Task: estimate the EAM (force field) result for Ti2PtAl3 (Cmmm) (remark: doubtful: it relaxed to a cell whose proportions differ from the given one's by over 8%; without LO-TO splitting).
Answer: highest Γ-point phonon frequency 297 cm^-1

Q: What does PET-OMat-S (machine-learned potential) give for SnGe₂Si₅ (Pmm2) (remark: without LO-TO splitting)?
A: The highest Γ-point phonon frequency is 453 cm^-1.

Q: What does r2SCAN give for FrAgF5 (C2/m) (remark: without LO-TO splitting)?
A: The highest Γ-point phonon frequency is 603 cm^-1.

Task: estimate the PBEsol result for Mg₂STe (P3m1) (remark: without LO-TO splitting).
Answer: highest Γ-point phonon frequency 384 cm^-1

Q: What does r2SCAN give for the yttrium scandium indium nitride Y₂ScInN₄ (Cmmm) (remark: without LO-TO splitting)?
A: The highest Γ-point phonon frequency is 629 cm^-1.

Q: What does r2SCAN give for CuAl2O4 (Fd-3m) (remark: has imaginary modes; without LO-TO splitting)?
A: The highest Γ-point phonon frequency is 766 cm^-1.

Task: estimate the PET-OMAD-S (machine-learned potential) result for Na2SrSnBr6 (R3) (remark: without LO-TO splitting).
Answer: highest Γ-point phonon frequency 156 cm^-1

Task: estimate the r2SCAN result for K₂HgCl₄·H₂O (Pbam) (remark: without LO-TO splitting).
Answer: highest Γ-point phonon frequency 3624 cm^-1

Q: What does r²SCAN+rVV10 give for Ga₂TeSeS (Cc) (remark: without LO-TO splitting)?
A: The highest Γ-point phonon frequency is 328 cm^-1.

Q: What does r2SCAN give for Al4C2SSe (I-4) (remark: without LO-TO splitting)?
A: The highest Γ-point phonon frequency is 764 cm^-1.

Q: What does SevenNet-0 (machine-learned potential) give for Na₂CdOTe (P4/mmm) (remark: without LO-TO splitting)?
A: The highest Γ-point phonon frequency is 325 cm^-1.

Q: What does r2SCAN give for K₂LiBO₃ (C2) (remark: without LO-TO splitting)?
A: The highest Γ-point phonon frequency is 1283 cm^-1.

As measured, SiO2 (P42/mnm) has a highest zone-centre phonon of 966.2 cm⁻¹ (Raman).
Q: What does N12 give for SiO₂ (P6₃22) (remark: without LO-TO splitting)?
A: The highest Γ-point phonon frequency is 1257 cm^-1.

Task: estimate the PBEsol result for CdB₂O₄ (Cccm) (remark: without LO-TO splitting).
Answer: highest Γ-point phonon frequency 1218 cm^-1

Q: What does r²SCAN+U give for KCoPO₄·H₂O (Pc) (remark: without LO-TO splitting)?
A: The highest Γ-point phonon frequency is 3502 cm^-1.

Task: estimate the EAM (force field) result for Ni₃CuAl₆ intermetallic (P3m1) (remark: without LO-TO splitting).
Answer: highest Γ-point phonon frequency 314 cm^-1

Task: estimate the PET-OMat-S (machine-learned potential) result for the sodium cadmium germanide Na₆CdGe₂ (C2/m) (remark: without LO-TO splitting).
Answer: highest Γ-point phonon frequency 210 cm^-1

Task: estimate the PBEsol result for In₄AlN₄As (Imm2) (remark: without LO-TO splitting).
Answer: highest Γ-point phonon frequency 546 cm^-1

Q: What does r2SCAN give for Ni₃CuAl₄ intermetallic (P4/mmm) (remark: without LO-TO splitting)?
A: The highest Γ-point phonon frequency is 374 cm^-1.

Q: What does r2SCAN give for the magnesium europium arsenide Mg₂EuAs₂ (P3̄m1) (ε_biax = -1% in the (0001) plane) (remark: without LO-TO splitting)?
A: The highest Γ-point phonon frequency is 283 cm^-1.

Task: estimate the r2SCAN result for Cs3PO4 (Pnma) (remark: without LO-TO splitting).
Answer: highest Γ-point phonon frequency 1013 cm^-1

Q: What does MEAM (force field) give for MnFe₃ intermetallic (R3̄m) (remark: without LO-TO splitting)?
A: The highest Γ-point phonon frequency is 277 cm^-1.

Task: estimate the PET-OMat-S (machine-learned potential) result for Cu3Au-type Pt₃In (remark: without LO-TO splitting).
Answer: highest Γ-point phonon frequency 175 cm^-1

Q: What does SevenNet-0 (machine-learned potential) give for the lead chromium fluoride PbCrF₄ (C2/m) (remark: without LO-TO splitting)?
A: The highest Γ-point phonon frequency is 427 cm^-1.